DFT results

Calculations on WMoS4 (Cm) with r2SCAN+D3(BJ) yield an a of 5.491 angstrom, a b-axis length of 3.170 angstrom and a unit-cell edge length c of 24.75 angstrom. With optB86b-vdW, we obtain for IrS2 (Pnma) an a of 19.926 angstrom, a b-axis length of 3.591 angstrom and a unit-cell edge length c of 5.654 angstrom. When it is measured, a = 19.791, b = 3.567, c = 5.624 Å (diffraction, on the paper's own axes). With rVV10, we obtain for Ag2C2N2OS (Pm) an a of 3.625 angstrom, a b-axis length of 6.671 angstrom, a unit-cell edge length c of 5.757 angstrom, a ρ of 3.767 g/cm^3, an average distance from each atom to its closest neighbor of 1.485 angstrom and a β (conventional cell) of 90.84 degrees. Calculations on Hg5SSeTe3 (R3m) (-1% uniaxial deformation along [0001]) with r²SCAN yield an a of 4.521 angstrom, a unit-cell edge length c of 54.63 angstrom, a ρ of 7.710 g/cm^3, an average distance from each atom to its closest neighbor of 2.707 angstrom, a shortest S–neighbor distance in the first coordination shell of 2.553 angstrom and a longest S bond length in the first coordination shell of 2.689 angstrom. With rVV10, we obtain for S2Se4Sn2V (Cm) an a of 19.99 angstrom, a b-axis length of 3.720 angstrom, a unit-cell edge length c of 5.873 angstrom, a ρ of 5.083 g/cm^3, an average distance from each atom to its closest neighbor of 2.577 angstrom and a β (conventional cell) of 90.78 degrees. Calculations on Re substituting for Sr (9-fold site) in Ruddlesden–Popper O7Sr3Ti2 (I4/mmm) (1 out of 12) with HSE yield an a of 3.903 angstrom, a unit-cell edge length c of 20.24 angstrom and a ΔV_atom/V_atom of 0.280 %. Calculations on As substituting for P in SrFe2P4 (I4/mmm) (1 in 16) with r²SCAN yield an a of 6.639 angstrom, a unit-cell edge length c of 5.330 angstrom, an average distance from the dopant site to its 4 nearest neighbors of 2.319 angstrom and a ΔV_atom/V_atom of 1.308 %. With r²SCAN, we obtain for SnSi6C (P-42m) an a of 5.345 angstrom, a unit-cell edge length c of 5.227 angstrom, a ρ of 3.327 g/cm^3 and an average distance from each atom to its closest neighbor of 2.167 angstrom. With r2SCAN+rVV10, we obtain for HfSe2Te2Ti (P3m1) an a of 3.767 angstrom, a unit-cell edge length c of 12.96 angstrom, a ρ of 6.666 g/cm^3, an average distance from each atom to its closest neighbor of 2.680 angstrom, a shortest Te–neighbor distance in the first coordination shell of 2.807 angstrom and a longest Te bond length in the first coordination shell of 2.868 angstrom. With r²SCAN, we obtain for β-BeO (-0.5% uniaxial deformation along [001]) an a of 4.617 angstrom, a unit-cell edge length c of 2.672 angstrom, a ρ of 2.916 g/cm^3, an average distance from each atom to its closest neighbor of 1.611 angstrom, a shortest Be–neighbor distance in the first coordination shell of 1.611 angstrom and a longest Be bond length in the first coordination shell of 1.674 angstrom. In the lab, unstrained BeO (beta, tetragonal, P42/mnm) shows a density of 2.69 g/cm³. In the lab, unstrained BeO (β, P42/mnm) shows a = 4.75, c = 2.74 Å. With r²SCAN, we obtain for MgZrRuRh (F-43m) an a of 6.356 angstrom, a ρ of 8.264 g/cm^3 and an average distance from each atom to its closest neighbor of 2.752 angstrom. With r²SCAN, we obtain for MgCoGe (P4/nmm) an a of 3.855 angstrom, a unit-cell edge length c of 6.121 angstrom, a ρ of 5.692 g/cm^3, an average distance from each atom to its closest neighbor of 2.492 angstrom and a smallest interatomic separation of 2.366 angstrom. Experimentally, it has a = 3.896, c = 6.193 Å (X-ray diffraction). Calculations on wurtzite InN (P6_3mc) with GGA-PBEsol yield an a of 3.537 angstrom and a unit-cell edge length c of 5.713 angstrom. When it is measured, a = 3.545, c = 5.703 Å (wurtzite). Calculations on In substituting for Zn in BaZnSe2 (P42/m) (1 in 8) with HSE yield an a of 7.343 angstrom, a unit-cell edge length c of 5.400 angstrom, an average distance from the dopant site to its 6 nearest neighbors of 2.751 angstrom and a ΔV_atom/V_atom of 1.729 %. With BLYP, we obtain for NaBa4Sb3O12 (Im-3m) an a of 8.506 angstrom. In experiments on it, a = 8.221 Å (cubic). Calculations on CoSiTi (P-62m) with r²SCAN yield an a of 5.974 angstrom, a unit-cell edge length c of 3.704 angstrom, a ρ of 5.869 g/cm^3, an average distance from each atom to its closest neighbor of 2.399 angstrom, a shortest Ti–neighbor distance in the first coordination shell of 2.560 angstrom and a longest Ti bond length in the first coordination shell of 3.060 angstrom.